Calculated properties

When Ti (P63/mmc) is measured, the volume is 17.66 Å³/atom (diffraction). DFT-PBE gives fcc Ti a volume of 17.3 Å³ per atom.